Calculated properties

formula & symmetry & system & theory & remark & result & measured \\
\hline
PbFCl-type BaHBr & - & - & r2SCAN+rVV10 & - & average volume per atom 24.9 Å^3/atom & volume = 25.79 Å³/atom (diffraction) \\
Sr$_{2}$SnO(PO$_{4}$)$_{2}$ & C2/c & at 300 K & DFT-r2SCAN & - & lattice contribution to the thermal conductivity 1.8 W/m·K; lattice thermal conductivity without isotope scattering 1.8 W/m·K; lattice thermal conductivity including grain-boundary scattering (100 nm grains) 1.6 W/m·K; phonon thermal diffusivity D$_{ph}$ 0.78 mm²/s; volumetric heat capacity at constant volume 2.26 MJ/(m³ K); anharmonic phonon line width in % of frequency (heat-capacity-weighted average) 3.0 & - \\
Bi3InS6 & R3m & - & DFT-HSE06 & - & theoretical smallest direct gap 1.46 eV; theoretical E$_{g}$ (with SOC) 0.82 eV; theoretical smallest direct gap including spin–orbit coupling (SOC) 0.82 eV & - \\
Ba$_{2}$SrCaSb$_{2}$O & Immm & - & r2SCAN+rVV10 & - & Ba 5p PDOS per atom integrated over occupied states 6.0; DOS-weighted average of E − E$_{VBM}$ over occupied Ba 5p states -13.46 eV; Sb 5s PDOS per atom integrated over occupied states 1.8; DOS-weighted average of E − E$_{VBM}$ over occupied Sb 5s states -8.12 eV; Sb 5p PDOS per atom integrated over occupied states 4.9; DOS-weighted average of E − E$_{VBM}$ over occupied Sb 5p states -1.26 eV & - \\
ordered Ba$_{0.25}$Sr$_{0.25}$Ca$_{0.5}$AuAg & C2/m & - & PET-OMat-S (machine-learned potential) & - & ΔE$_{f}$ -0.54 eV atom⁻¹ & - \\
Ca$_{3}$Pd$_{5}$Ga$_{2}$ & P4/mbm & - & DFT-r2SCAN & - & electronic density of states at the Fermi level N(E$_{F}$) 0.31 per eV per atom & - \\
Nd$_{2}$TeS$_{2}$ & P$\bar{3}$m1 & - & DFT-HSE06 & 4f levels left out & theoretical smallest direct gap 2.76 eV; theoretical E$_{g}$ (with SOC) 2.27 eV & - \\
CdTh$_{5}$Se$_{4}$ & Cmcm & - & r2SCAN+rVV10 & - & mass density 9.90 g/cm3; energy relative to the most stable decomposition products 35 meV atom⁻¹; E$_{coh}$ 5.78 eV atom⁻¹; N(E$_{F}$) 0.73 per eV per atom & - \\
Ir$_{2}$Si(001)/GeF$_{2}$(100) stack & - & - & r2SCAN+rVV10 with HSE06 band edges & this method failed a lab check: a barrier's change between two metals on one substrate & n-type SBH 3.16 eV; p-type SBH 1.98 eV & - \\
Rb$_{3}$As & P6$_{3}$/mmc & - & HSE06 + spin-orbit coupling & - & Seebeck coefficient α at 300 K without doping -527 μV K⁻¹; Seebeck coefficient α at 600 K without doping -264 μV K⁻¹; Seebeck coefficient α at 900 K without doping -191 μV K⁻¹ & - \\
PuTe & Pm-3m & - & DFT-PBEsol & - & c$_{12}$ 45.58 GPa; c$_{44}$ 42.55 GPa; largest on-site spin moment 5.552 μB; isotropic Poisson ratio (VRH) 0.259; v$_{L}$ (polycrystal) 3.219 km s⁻¹; polycrystalline transverse sound velocity 1.835 km s⁻¹ & - \\
C$_{5}$H$_{2}$Cl$_{3}$N & P2$_{1}$/c & - & r2SCAN+rVV10 & - & conduction-band effective mass at 4° from the normal to the (001) plane 1.4 m₀; effective electron mass at 4° to the a direction 5.4 m₀; electron mass parallel to the b-axis 23 m₀ & - \\
BaZnGaF$_{7}$ & P2$_{1}$/c & - & DFT-r2SCAN & - & theoretical E$_{g}$ 5.68 eV & - \\
SrY$_{2}$GeN$_{4}$ & Cmcm & - & DFT-r2SCAN & - & Y 4d PDOS per atom integrated over occupied states 1.6; DOS-weighted average of E − E$_{VBM}$ over occupied Y 4d states -2.19 eV; Ge 4s PDOS per atom integrated over occupied states 0.9; DOS-weighted average of E − E$_{VBM}$ over occupied Ge 4s states -10.14 eV; Ge 4p PDOS per atom integrated over occupied states 1.3; DOS-weighted average of E − E$_{VBM}$ over occupied Ge 4p states -3.96 eV & - \\
Cr$_{5}$Al & P4/mmm & - & PET-OMat-S (machine-learned potential) & - & lowest ω$_{opt}$(Γ) (< 0 if imaginary) 139.7 cm-1 & - \\
KHICl & Pm & - & r2SCAN+rVV10 & - & average volume per atom 35.2 Å^3/atom & - \\